Computed values

With DFT-PBEsol, we obtain for tetragonal GeS<sub>2</sub> in I-42d (-1.5% biaxial strain in the (001) plane) a volume of 23.1 Å³/atom. As measured, unstrained GeS2 (I-42d) has a volume of 22.88 Å³/atom (diffraction).
With DFT-r2SCAN, we obtain for monoclinic La<sub>3</sub>AsS<sub>3</sub> in P2<sub>1</sub>/m (+1.6% uniaxial strain along [001]) a volume of 29.4 Å³/atom.